Formula & Space group & Case & Method & Remark & Calculated band gap [eV] & measured \\
\hline
GaAl$_{5}$P$_{5}$As & Cm & +2% biaxial strain in the (001) plane, other dimensions held & PBEsol & - & 1.4 & - \\
CaFe2O4-type strontium yttrium oxide & - & - & r2SCAN+rVV10 & - & 4.2 & band gap 6.1 eV (vacuum-ultraviolet reflectance) \\
ordered Si$_{0.5}$Sn$_{0.5}$O$_{2}$ & Cmmm & - & HSE06 & - & 4.3 & - \\
WV & Pm-3m & - & HSE06 & - & 0.0 & - \\
Rb2Pt3S4 & Fmmm & -3% biaxial strain in the (001) plane & WC & - & 1.2 & - \\
ordered Mg$_{0.75}$Cd$_{0.25}$Se & P$\bar{4}$3m & - & HSE06 & - & 3.0 & - \\
HoBe$_{3}$As$_{3}$ & R$\bar{3}$ & - & r²SCAN & 4f levels left out & 0.5 & - \\
Tb$_{2}$Cu(SO$_{4}$)$_{2}$(OH)$_{4}$ & P2$_{1}$/c & - & r2SCAN+U & 4f levels left out & 2.7 & - \\
TaWMo2P4 & Amm2 & - & HSE06 & - & 0.0 & - \\
Ca$_{2}$Pt$_{3}$Si & P6$_{3}$/mmc & - & r²SCAN & - & 0.0 & - \\
Zn2Mo3O8 & P63mc & - & HSE06+D3 & - & 3.0 & band gap 1.75 eV (polar hexagonal A2Mo3O8 (kamiokite type), single crystal, optical transmittance) \\
Sr$_{2}$ZrNbO$_{6}$ & Pm & on the lattice of Sr2ZrTiO6 & HSE06 & - & 0.0 & - \\
Cu4In & Imma & - & r²SCAN & - & 0.0 & - \\
orthorhombic potassium thioantimonate & - & - & HSE06 & - & 3.4 & - \\
pyrochlore Lu$_{2}$V$_{2}$O$_{7}$ & - & -2.4% uniaxial strain along [110] & PBEsol & - & 0.0 & - \\
1T-zirconium diselenide & - & - & HSE06+D3 & - & 0.5 & band gap 1.2 eV (1T) \\
RbAlS$_{3}$ & Cc & - & HSE06 & - & 3.5 & - \\
BeCu2SiS4 & I-42m & +3% biaxial strain in the (100) plane & HSE03 & - & 2.4 & - \\
Ta$_{2}$WZn & P4/mmm & - & HSE06 & - & 0.0 & - \\
YbRe$_{3}$O$_{12}$ & P6$_{3}$/m & - & r²SCAN & - & 0.9 & - \\
CaMgPH & P4/nmm & - & PBEsol & - & 0.9 & - \\
ScCrO$_{4}$ & I4$_{1}$/amd & started as Fddd & LDA & - & 0.0 & - \\
Ba$_{3}$Pd$_{3}$Cu & - & (001)-oriented film, about 15 Å thick (on the ordered crystal's own axes), with Zn for the outermost Pd & HSEsol+SOC & - & 0.0 & - \\
AgAu & R-3m & - & r2SCAN+rVV10 & - & 0.0 & - \\
ZrSSe & P2$_{1}$/m & +1.5% biaxial strain in the (100) plane & HSE06+D3 & - & 1.5 & unstrained ZrSSe (alloy, P-3m1): band gap 1.32 eV (optical absorption) \\
CdHgSSe & Ima2 & - & r²SCAN & - & 0.3 & - \\
NiTaF$_{6}$ & I4/mmm & - & HSE06 & doubtful & 1.0 & - \\
NbW$_{2}$S$_{3}$Te$_{3}$ & Cm & +1.2% biaxial strain in the (100) plane & HSE06+D3(BJ) & - & 0.0 & - \\
Na2MgSn2S6 & C2/m & - & HSE06 & - & 2.6 & - \\
Sc$_{3}$Se$_{2}$ & Pnma & - & HSE06 & - & 0.0 & - \\
Mn$_{3}$YO$_{5}$ & No. 166 & - & HSE06 & - & 1.8 & - \\
LiY$_{3}$SiS$_{7}$ & P6$_{3}$ & - & HSE06 & - & 3.2 & - \\